crystal & space group & system & method & remark & result & observed \\
\hline
tetragonal ordered ZnTe$_{0.5}$Se$_{0.5}$ & P$\bar{4}$m2 & - & DFT (PBEsol) & - & shear modulus (Hill average) 25.18 GPa; Young's modulus (Hill average) 65.62 GPa; highest zone-centre vibration of the computed cell 195.9 cm⁻¹; energy of mixing from ZnSe and ZnTe in the F-43m structure 22.82 meV/atom; Poisson's ratio (Hill average) 0.303; longitudinal speed of sound in a polycrystal 3.998 km/s & - \\
LaPaF8 & P422 & element: F, temperature: 800, vacancies: 0 & PET-MAD, by classical dynamics & an upper limit & log10 of F's tracer diffusion coefficient (or its upper limit) at 800 K in the perfect crystal, in dynamics under a universal potential -7.80 cm²/s; log10 of F's ionic conductivity (or its upper limit) at 800 K in the perfect crystal, in dynamics under a universal potential -2.69 S/cm & - \\
hcp Cd & - & uniaxial strain ∥ [0001]: +1.6%, transverse dimensions constant & PET-OMat-S (machine-learned potential) & doubtful: it relaxed to a cell whose proportions differ from the given one's by over 8% & lowest optical phonon at the zone centre (negative if imaginary) 28.07 cm⁻¹ & - \\
macedonite (PbTiO$_3$) & - & +0.8% isotropic strain within the (001) plane & DFT (PBEsol) & - & shear modulus (Hill average) 48.20 GPa; Young's modulus (Hill average) 121.4 GPa; elastic constant C11 243.1 GPa; elastic constant C12 100.6 GPa; elastic constant C13 72.40 GPa & unstrained PbTiO3 (P4mm): Young's modulus = 81 GPa (298 K), C13 = 99 GPa (single crystal, Brillouin scattering); unstrained PbTiO3 (tetragonal, P4mm): C11 = 237 GPa, C12 = 90 GPa \\
orthorhombic Cs$_2$LiMnO$_4$ & Cmc2$_1$ & - & r2SCAN meta-GGA & - & computed band gap 2.01 eV & - \\
Ba3Ca2Au2Te2 & R-3m & - & r²SCAN+rVV10, for the best-conducting or the mean polarisation & - & energy of the lowest plasmon for the best-conducting or the mean polarisation 2.23 eV & - \\
orthorhombic RhIr$_2$Te$_3$Cl$_3$ & Cmc2$_1$ & - & r²SCAN+D4 & - & energy of formation -0.54 eV per atom & - \\
monoclinic AgSbI$_4$ & C2/c & - & r²SCAN+rVV10 & - & change of the mean refractive index with pressure 130.33 10⁻³ per GPa; largest stress-optic coefficient 66.87 per TPa; largest acousto-optic figure of merit for longitudinal sound 603.34 10⁻¹⁵ s³/kg; largest Brillouin figure n⁷p²/ρv 7910 10⁻⁹ m² s/kg & - \\
NaTl2CuI4 & I-42m & no spin & r²SCAN+rVV10 & - & volume 33.1 Å³ per atom & - \\
tetragonal Al$_3$NP$_2$ & I$\bar{4}$m2 & - & DFT (PBE) & - & volume 16.8 Å³ per atom & - \\
monoclinic KAlICl$_3$ & P2$_1$/c & - & r2SCAN meta-GGA & - & computed band gap 4.96 eV & - \\
Mo2ClF5 & I41md & - & a study of an altermagnet's splitting in HSE06 (with r²SCAN+U's k-mesh correction) & - & mean altermagnetic splitting in HSE06 0.055 eV & - \\
YB3 & P4/mbm & - & DFT (PBE) & - & net moment 0.00 μB per atom & - \\
γ-Na$_2$BeF$_4$ & - & - & r2SCAN meta-GGA & - & volume 12.3 Å³ per atom & volume = 12.49 Å³/atom (diffraction) \\
BaAuBi & P63/mmc & - & r²SCAN with spin-orbit coupling & - & band gap by r2SCAN with spin-orbit coupling 0.00 eV; topological band gap by r2SCAN 0.00 eV & - \\
ScOI & R-3m & - & HSE06+D3 & - & net moment 0.00 μB per atom & - \\
B1 NaBr & - & - & DFT (PBE) & - & volume 27.6 Å³ per atom & volume = 26.64 Å³/atom (diffraction) \\
hexagonal RbScO$_2$ & P$\bar{6}$m2 & - & HSE06 hybrid DFT & - & computed least direct gap 4.68 eV; density 4.65 g/cm³ & - \\
perovskite RbVF$_3$ & - & - & r²SCAN+U+rVV10 & - & volume 14.5 Å³ per atom & volume = 14.63 Å³/atom (diffraction) \\
orthorhombic Tl$_2$P$_2$S$_6$ & Immm & - & optB86b-vdW & - & computed band gap 1.55 eV & - \\
trigonal GaAl$_2$P$_3$ & P3m1 & - & DFT (PBEsol) & without LO-TO splitting & top optical phonon 441 cm⁻¹ & - \\
rhombohedral Th$_3$Au$_4$ & R$\bar{3}$ & - & r2SCAN meta-GGA & - & density 14.26 g/cm³; energy above competing phases 0 meV/atom; cohesive energy 5.22 eV/atom; states at Fermi level 0.89 per eV per atom & - \\
tetragonal Ga$_2$AlP$_3$ & I$\bar{4}$m2 & - & PET-OMat-S (machine-learned potential) & - & lowest optical phonon at the zone centre (negative if imaginary) 96.33 cm⁻¹; mean lattice thermal conductivity at 300 K 41.13 W/(m K); lattice thermal conductivity across the c axis at 300 K 44.88 W/(m K); mean lattice thermal conductivity at 300 K with a single isotope of each element 42.28 W/(m K) & - \\
ZnSe & - & -2.4% isotropic strain within the (001) plane & DFT (PBEsol) & - & longitudinal speed of sound in a polycrystal 4.472 km/s; transverse speed of sound in a polycrystal 2.271 km/s; elastic Debye temperature 271.0 K & unstrained ZnSe (F-43m): longitudinal speed of sound = 4.27 km/s (298 K), transverse speed of sound = 2.46 km/s, Debye temperature = 278.5 K (from elastic constants, ultrasonic elastic constants at low temperature) \\
TlNb2MoF6 & R-3m & - & r²SCAN+U & the magnetic order is undecided & largest atomic moment 3.77 μB; magnetisation 0.01 T; size of the spin polarisation at Fermi level 3 % & - \\
tetragonal Cu$_2$CoI$_4$ & P$\bar{4}$2m & - & r²SCAN+U+rVV10 & - & density 5.47 g/cm³; energy above competing phases 8 meV/atom & - \\
ordered Hf$_{0.5}$Zr$_{0.5}$O$_2$ & Pmmn & uniaxial [010] strain of +2% & HSE06@PBE & - & computed band gap 6.13 eV & - \\
hexagonal LiZrPt$_2$ & P6$_3$/mmc & - & r2SCAN meta-GGA & - & net moment 0.00 μB per atom & - \\
Li2Si6O13 & Aem2 & - & r²SCAN+rVV10 & - & volume 12.5 Å³ per atom & - \\
rhombohedral Li$_4$CaEuSi$_2$ & R$\bar{3}$m & - & r²SCAN+rVV10 & - & net moment 0.88 μB per atom & - \\
tetragonal Mn$_2$OSe & I$\bar{4}$2d & - & r²SCAN+rVV10 & - & largest atomic moment 3.78 μB; magnetisation 0.00 T; lead of parallel spins over the best other order -250 meV per magnetic atom & - \\
ilmenite MgSnO$_3$ & - & - & DFT (PBEsol) & - & mean electron mass 0.29 electron masses & - \\